DFT results

compound	space group	case	theory	theoretical bandgap energy [eV]	expt.
Ge2 Li1 N3	Cmc2_1, No. 36	-	HSE	4.38	band gap 4.16 eV
rutile SnO2	-	+1.5% shear deformation between [110] and [001]	DD-r²SCANH	3.85	unstrained SnO2 (P42/mnm): band gap 3.6 eV (bulk)
O4 Sn2 Zr1	I4/mmm, No. 139	-	HSE	1.47	-
F6 Mo1 Rb1	Immm, No. 71	-	HSE	2.23	-
Ag3 Br1 I2	Imm2, No. 44	-	HSE	2.39	-
Cs2MgSnCl6	Fm-3m	-	HSE	3.91	-
As1 Bi4 Ga1 In4	R3m, No. 160	-	BEEF-vdW	0.00	-
Al6 As8 Mg1 Si1	P-42m, No. 111	-	HSE	2.03	-
tetragonal LaOF	P4/nmm, No. 129	-	HSE	6.36	-
Co1 Ge2 Rh1	P2_1, No. 4	-	r²SCAN	0.13	-
Hg5 Se5 Te1 Zn1	P3, No. 143	+1% equibiaxial strain in (0001)	OFR2	0.00	-
Au4 S3 Tl2	Pmmn, No. 59	-	HSE	1.68	Au4 S3 Tl2 (phase not stated): band gap 1.63 eV (direct)
Rb8WMo8Sb6TeO48	C2	-	r²SCAN	1.07	-
CrSi2-type NbGe2(0001) slab	-	t_film = 11.3 Å	HSE12	0.00	bulk NbGe2 (CrSi2 type, P6222): band gap 0 eV (metallic, no gap)
Au1 La2 Li1 O2 Te2	P-4m2, No. 115	-0.75% equibiaxial strain in (001)	r²SCAN	1.47	-
ordered Zr0.25Ti0.75Te2	R-3m, No. 166	-	HSEsol	0.00	-
Lu2 O4 Sr1	Pnma, No. 62	-	HSE	5.30	-
Au3 Mg2 Sb1	P-3m1, No. 164	same cell size and shape as Mg2Ir3Sb	GGA-PBEsol	0.00	-
hexagonal GaN	-	geometry optimized with r2SCAN	G0W0@HSE06	3.82	band gap 3.39 eV (300 K)
Co3 Fe1 Sc2	R-3m, No. 166	+0.8% equibiaxial strain in (0001)	PBEsol+DMFT	0.00	-
Ga2 Hf1 Y2	P4/mbm, No. 127	-	GGA-PBEsol	0.00	-
Ca2PI	P-3m1	-	TASK	2.52	-
CuCo2O4	R3m	-	HSE	1.98	CuCo2O4 (spinel, Fd-3m): optical gap 1.38 eV (powder, direct transition, 32 nm crystallites, diffuse reflectance)
V2Ru2Ga	Cmcm	-	r²SCAN	0.00	-
Ba3CuSn3	C2/m	-	r²SCAN	0.00	-
AlTi3N2 MAX phase	-	-	r²SCAN	0.00	-
CdAu2SnS4	P-1	-	HSEsol	1.43	-
Bi1 Cu4 Mg1	F-43m, No. 216	-	r²SCAN	0.00	-
Ge1 Mn2 V1	P4/mmm, No. 123	+2.4% equibiaxial strain in (100)	AM05	0.00	-
SeAtBr	P1	-	r²SCAN+rVV10	0.86	-
Br2 O2 Sr2 Zn1	C2/m, No. 12	(100) biaxial strain, ε∥ = +1%, ε⊥ = 0	B3LYP+SOC	5.38	-
Li2 Mo1 O6 Te1	P2_1/c, No. 14	geometry optimized with r2SCAN	TASK	3.78	-